Calculated properties

## RhAu2In2Bi2 (C2/m, No. 12)
r²SCAN results
elastic constant (C11): 147 GPa
elastic constant (C12): 62.1 GPa
elastic constant (C13): 63.0 GPa
elastic constant (C22): 106 GPa
elastic constant (C23): 71.4 GPa
elastic constant (C33): 104 GPa

## RbLiSnSe3 (P21/m)
HSE06 results
theoretical band gap: 1.54 eV

## Sr5LaTe6 (C2/m, No. 12)
r2SCAN+rVV10 results
states at Fermi level with spin-orbit coupling: 0.25 per eV per atom

## Cr2TiTe4 (C2/m, No. 12)
r2SCAN + spin-orbit coupling results
orbital moments (spins along b, Ti): -0.023 μB

## KNa4SbO5 (C2/m, No. 12)
r2SCAN shifted to the HSE06 gap results
onset of direct absorption at 1 per μm: 3.51 eV
theoretical onset above band gap: 0.55 eV
onset of direct absorption at 10 per μm: 4.16 eV
direct absorption at 589 nm: 0.00 per μm
efficiency of an ideal solar cell 0.5 μm thick by direct absorption: 1.2 %

## Ag2ZnSiO4 (Pc, No. 7), +1.5% biaxial strain in the (001) plane
PBEsol results
lowest optical phonon at the zone centre (negative if imaginary): 40.49 cm⁻¹

## antifluorite Mg2Ge, free carriers (electrons)
HSE06 + spin-orbit coupling results
Seebeck coefficient at 600 K (doping 1e+18 per cm³): -336 μV/K
Seebeck coefficient at 600 K (doping 1e+19 per cm³): -320 μV/K
Seebeck coefficient at 600 K (doping 1e+20 per cm³): -151 μV/K
Seebeck coefficient at 600 K (doping 1e+21 per cm³): -62 μV/K

## CaCu3Mn3RuO12 (R-3, No. 148)
r2SCAN+U results
mean Bader charge (Ca): 1.61 e
mean Bader charge (Cu): 1.22 e
mean Bader charge (Mn): 1.97 e
mean Bader charge (Ru): 2.06 e
mean Bader charge (O): -1.10 e

## Tl2Ca3O6 (Pbam, No. 55)
r²SCAN results
electron density of states mass: 0.35 m_e
effective density of conduction states at 300 K: 5.2e+18 per cm³
distance to the next conduction band: 0.68 eV
hole mass: 1.4 m_e
hole density of states mass: 1.7 m_e
effective density of valence states at 300 K: 5.7e+19 per cm³

## 1T-TaS2 (P-3m1)
r2SCAN+rVV10 results
field gradient Vzz (Ta): -16.1 ×10²¹ V/m²
field gradient's asymmetry (Ta): 0.00
quadrupole coupling size (Ta): 1233 MHz
highest NQR line (Ta): 264 MHz
field gradient Vzz (S): -0.96 ×10²¹ V/m²
field gradient's asymmetry (S): 0.00

## K2Cr2TiS6 (C2/m, No. 12)
r²SCAN results
energy above hull: 0.0 meV/atom
cohesive energy: 4.20 eV/atom
density: 2.93 g/cm³

## Ga2SeS (Cm, No. 8), 2D sheet, 2 layers
vdW-DF-cx results
remark: doubtful
surface electron affinity: 3.66 eV

## NdMoO4Br (P-1, No. 2), Se dopant on a Br site, site 2i at 0.24 0.03 0.48
r2SCAN with HSE06 band edges results
remark: 4f levels left out
transition level above valence band (+2/+1): 0.28 eV
transition level below conduction band (+2/+1): 2.79 eV
transition level above valence band (+1/0): 1.45 eV
transition level below conduction band (+1/0): 1.61 eV
transition level above valence band (0/-1): 1.78 eV
transition level below conduction band (0/-1): 1.28 eV

## Ti3Ta2V4WO20 (Cm, No. 8)
r2SCAN+U results
formation energy: -2.88 eV/atom

## Ag2GeTe2Se (Cmc21), (110) surface, ending in GeTeSe over Ag
r2SCAN+rVV10 results
outer atoms move out from slab middle (Te): 0.11 Å
outer atoms move out from slab middle (Se): 0.17 Å
outer atoms move out from slab middle (Ge): -0.61 Å

## P2Se5 (P-1, No. 2), no spin
r2SCAN+rVV10 results
density: 3.88 g/cm³
cohesive energy: 2.93 eV/atom

## Rb3VO3S (P21/m, No. 11)
r²SCAN results
elastic constant (C11): 31.4 GPa
elastic constant (C12): 10.9 GPa
elastic constant (C13): 18.8 GPa
elastic constant (C22): 51.0 GPa
elastic constant (C23): 19.9 GPa
elastic constant (C33): 57.5 GPa

## Sc2AlN3 (P-3m1, No. 164), -1.5% biaxial strain in the (0001) plane
PBEsol results
theoretical smallest direct gap: 1.711 eV

## Ag2ZnSnS4(001)/CaZrO3(100)
r2SCAN+rVV10 with HSE06 band edges results
valence offset (film less substrate): 2.51 eV
conduction offset (film less substrate): -1.80 eV

## ZrSiO4 (I41/amd, No. 141), C diffusing interstitially, zircon-type, q = -2
r²SCAN results
migration barrier (along [1 0 0]): 1.57 eV
upper bound on the migration barrier (in all three dimensions): 1.67 eV

## glassy Al2HfO5, Mo dopant on an Al site, mean over sites
HSE06 results
remark: this method missed its lab check; a learned potential made the glass
vertical level above valence band (charge -1 to 0): 2.98 eV
vertical level below conduction band (charge -1 to 0): 2.75 eV

## film of TiAl3(001) on BaSiN2(010)
r2SCAN+rVV10 results
shortest distance across: 3.62 Å
interface dipole: 2.53 eV

## wolframite-type MgWO4
a hybrid's calculation of manganese's light (HSE06 ΔSCF on r2SCAN+U's structure, scaled to measurement) results
energy of Mn²⁺'s emission: 1.782 eV

## Rb2CoF6 (Fm-3m, No. 225), at 300 K
r2SCAN+U results
frequency below which heat is carried (50%): 47 cm-1
frequency below which heat is carried (90%): 86 cm-1

## InSb0.75As0.25/Ga0.3125In0.6875Sb interface, strained to In0.8125Ga0.1875Sb (001)
HSE06 + spin-orbit coupling results
remark: a layer has next to no gap
electron barrier from the first layer into the second: 0.213 eV
hole barrier from the first layer into the second: -0.110 eV
theoretical first layer's gap: -0.090 eV
theoretical second layer's gap: 0.013 eV

## Sc2Se3 (C2/c, No. 15)
PBEsol0 results
theoretical band gap: 2.03 eV
experiment: Sc2Se3 (Fddd): band gap 2.13 eV

## Zr4NiAu (P4/mcc, No. 124)
r²SCAN results
states at the Fermi level: 0.89 per eV per atom

## Mg3Mn2Al18 (Fd-3m)
r2SCAN + spin-orbit coupling results
orbital moments (spins along a, Mn): 0.007 μB

## TlAg2AuF8 (P-1, No. 2)
r²SCAN results
field gradient Vzz (Tl): 31.2 ×10²¹ V/m²
field gradient's asymmetry (Tl): 0.68
field gradient Vzz (Ag): 2.94 ×10²¹ V/m²
field gradient's asymmetry (Ag): 0.72

## C14 Laves phase TaFe2 (10-10), terminated by Ta2Fe over 2 Fe
r²SCAN results
work function: 4.36 eV

## La2Hf2O7 pyrochlore (211), against: GaAs
HSE06, as a correction to r2SCAN results
remark: a learned potential puts a cut that couldn't be used 0.46 J/m² lower
surface ionisation energy by HSE06: 6.34 eV
surface electron affinity by HSE06: 0.34 eV

## FrKN4 (I41/amd, No. 141)
r²SCAN results
site moments (N): 0.11 μB